{"compound": "InAlP2", "space_group": "P-4m2", "method": "DFT (r2SCAN)", "largest Pockels coefficient [pm/V]": 1.71, "largest n3r [pm/V]": 41.3, "largest n3r over the permittivity along the field [pm/V]": 3.78}
{"compound": "Ti3NbW2Al2", "space_group": "I4mm", "method": "DFT (r2SCAN)", "volume [Å³/atom]": 16.3}
{"compound": "radium lead oxide (Ra4PbO5)", "space_group": "I4", "method": "DFT (r2SCAN)", "field gradient Vzz (Ra) [×10²¹ V/m²]": 13.7, "field gradient's asymmetry (Ra)": 0.88, "field gradient Vzz (Pb) [×10²¹ V/m²]": -57.5, "field gradient's asymmetry (Pb)": 0.00}
{"compound": "EuC2", "space_group": "I4/mmm", "experiment": "EuC2 (C2/c): saturation moment per atom 2.233 μB (ceramic, 2.5 K, vibrating sample magnetometry up to 14 T)", "method": "PBEsol+U", "magnetic moment [μB/atom]": 2.27}